Simulation summary

tetragonal Pt3AgGa2 (P4/mmm)
functional: DFT-r2SCAN
formation energy from the elements: -0.45 eV per atom

orthorhombic CrRu (Pmma)
functional: DFT-r2SCAN
formation energy from the elements: 0.13 eV per atom

monoclinic MnGa4O8 (C2/m)
functional: DFT-r2SCAN
formation energy from the elements: -2.06 eV per atom

rhombohedral LaFeO3 (R-3c)
functional: DFT-HSE06
remark: doubtful: it includes the strain energy of another functional's geometry
formation energy from the elements: -2.68 eV per atom
lab value: LaFeO3 (Pnma): formation enthalpy -1374 kJ/mol (298 K)

triclinic LiAcMo6Se6S2 (P1)
functional: r2SCAN+rVV10
formation energy from the elements: -0.99 eV per atom

Y8PtTe4Se3 (R-3m)
functional: r2SCAN+rVV10
formation energy from the elements: -1.75 eV per atom

CsRb2TcBr8 (P2/m)
functional: r2SCAN+rVV10
formation energy from the elements: -1.29 eV per atom

hexagonal LaRh2B (P6222)
functional: DFT-r2SCAN
formation energy from the elements: -0.68 eV per atom